DFT results

Calculations on tetragonal NiTaF₆ (space group I4/mmm) with r2SCAN yield a volume per atom of 16.3 Å3/atom. With r2SCAN, we obtain for hexagonal Sc₃Mg₂Pd₃ (space group P6₃/mcm) a volume per atom of 18.8 Å3/atom. Calculations on Zr3N2 (space group Immm) with PET-OMAD-S (machine-learned potential) yield a volume per atom of 14.2 Å3/atom. With r2SCAN, we obtain for Ca2Cu4ZnSi3 (space group P-4m2) a volume per atom of 16.2 Å3/atom. Calculations on orthorhombic CdSc₂S₄ (space group Cmcm) with r2SCAN yield a volume per atom of 20.3 Å3/atom. With PET-OMat-S (machine-learned potential), we obtain for cubic barium bismuth oxide (space group Pm3̄m) a volume per atom of 17.4 Å3/atom. Experiment gives BaBiO3 (C2/m) a volume of 16.51 Å³/atom (diffraction). Calculations on monoclinic Ra₂CaUO₆ (space group C2/m) with r2SCAN yield a volume per atom of 16.9 Å3/atom. Calculations on trigonal Mg₂ZnO₃ (space group P3̄m1) with r2SCAN yield a volume per atom of 9.4 Å3/atom. Calculations on triclinic Ba₄Ti₁₁O₂₆ (space group P1) with r2SCAN yield a volume per atom of 13.0 Å3/atom. Calculations on orthorhombic CuMgPtO₄ (space group Imma) with r²SCAN+U yield a volume per atom of 11.1 Å3/atom. With PBEsol, we obtain for tetragonal Ca₃PbSe₄ (space group P4/mmm) a volume per atom of 26.3 Å3/atom. With r2SCAN, we obtain for Hf2PdSi2 (space group Immm) a volume per atom of 16.5 Å3/atom.